Computed values

* BiSF (P6₃mc): DFT-r2SCAN r2SCAN band gap before spin-orbit correction 1.96 eV
* K₂ZnSi₂O₆ (C222₁): DFT-r2SCAN r2SCAN band gap before spin-orbit correction 4.69 eV
* CsTlPbF₆ (P312): DFT-r2SCAN r2SCAN band gap before spin-orbit correction 3.64 eV
* ZrTeS2 (P21/m): DFT-r2SCAN r2SCAN band gap before spin-orbit correction 0.16 eV
* K₂ScSbTe₄ (P2/m): DFT-r2SCAN r2SCAN band gap before spin-orbit correction 1.43 eV
* Ba₅OS₄ (I4): DFT-r2SCAN r2SCAN band gap before spin-orbit correction 2.64 eV
* K₂Cu₂SeS (Amm2): DFT-r2SCAN r2SCAN band gap before spin-orbit correction 1.69 eV
* Hg3PI3 (Pm): DFT-r2SCAN r2SCAN band gap before spin-orbit correction 1.15 eV
* NaAcF₄ (P4/mmm): DFT-r2SCAN r2SCAN band gap before spin-orbit correction 7.08 eV
* NaBeCl₃ (P1̄): DFT-r2SCAN r2SCAN band gap before spin-orbit correction 6.42 eV
* Ra3In2UO9 (P-3m1): DFT-r2SCAN r2SCAN band gap before spin-orbit correction 1.62 eV
* β-lithium orthophosphate: DFT-r2SCAN r2SCAN band gap before spin-orbit correction 6.83 eV; vs observed: Li3PO4 (Pnma): optical gap 8.16 eV (single crystal, 293 K, optical absorption edge at K = 100 cm-1)
* Cs(NH3)OH (P21/c): DFT-r2SCAN r2SCAN band gap before spin-orbit correction 4.90 eV
* CsSnAs (C2/m): DFT-r2SCAN r2SCAN band gap before spin-orbit correction 0.14 eV
* C7H5Br2NO (P212121): DFT-r2SCAN r2SCAN band gap before spin-orbit correction 4.16 eV
* Na₂(SH)Br (P2₁/m): DFT-r2SCAN r2SCAN band gap before spin-orbit correction 4.02 eV